Computed values

crystal; symmetry; system; method; calculated band gap [eV]; observed
Ba2O5Sc2; Ima2, orthorhombic; -; HSE; 4.32; -
cubic Cl3CsSn; -; on the r2SCAN+rVV10 structure; G₀W₀@HSE06; 2.05; optical gap = 2.83 eV (at room temperature, by diffuse reflectance, on a powder)
NASICON-type Na3O12P3Sc2; Cc, monoclinic; -; r²SCAN; 5.40; -
AgMg2F5; Cmcm; -; HSE; 4.34; -